Calculated properties

Experiment gives unstrained AuIn2 (Fm-3m) a resistivity of 8 μΩ cm (295 K, quoted from Jan et al.). When blue gold (AuIn<sub>2</sub>) ((001) in-plane biaxial strain of +1.6%) is calculated with r²SCAN, the phonon-limited in-plane resistivity ρ<sub>ab</sub> at 300 K is 8.116 uOhm cm, the c-axis ρ<sub>e</sub>-ph at 300 K is 8.741 uOhm cm, the electron-phonon coupling strength λ is 0.430 and the electronic mean free path at T = 300 K is 14.31 nm.
When Cr<sub>3</sub>(PO<sub>4</sub>)<sub>2</sub> (chromous phosphate) (space group C2) is calculated with r2SCAN+U, the mass density is 3.88 g/cc and the formation energy ΔE<sub>cp</sub> relative to the most competing phases is 85 meV/atom.